Computed values

formula; symmetry; case; experiment; method; remark; theoretical band gap [eV]
BN; F-43m; -3% uniaxial strain along [110], other dimensions held; unstrained BN (zincblende, F-43m): band gap 6.17 eV; PBE+D3(BJ); -; 4.2
ScCrFeCoO6; R3; +2.25% shear strain between [1-100] and [0001]; -; HSE06; -; 3.1
Bi₂Th₃O₈I₂; I4/mmm; -; -; r²SCAN+rVV10; -; 2.0
Ta₅VRu₂; I4/mmm; -; -; r²SCAN+rVV10; -; 0.0
ordered Cs₀.₂₅Na₀.₇₅I; Pm3̄m; -; -; HSE06; -; 4.0
delafossite CuNbN₂; -; -; optical gap 1.3 eV (optical absorption onset); HSE06; -; 1.1
NbAgCuAl; P4mm; -; -; GGA-PBEsol; -; 0.0
ZrGeC₂; R3m; -; -; GGA-PBE; -; 1.2
Au₂S; Pn3̄m; +2% biaxial strain in the (001) plane, other dimensions held; -; HSE06@PBE; -; 2.8
rhombohedral GeSe; -; atomically thin sheet, 3 layers; GeSe (Pnma): band gap 1.26 eV (nanostructure, 4 layers, diffuse reflectance); HSE06; doubtful: the step to a band edge, which was taken from another method's bands, may not hold here; 0.0
NaZnAs; F-43m; -; -; AM05; -; 0.0
LaSbO; P4/nmm; -; -; r²SCAN; -; 0.0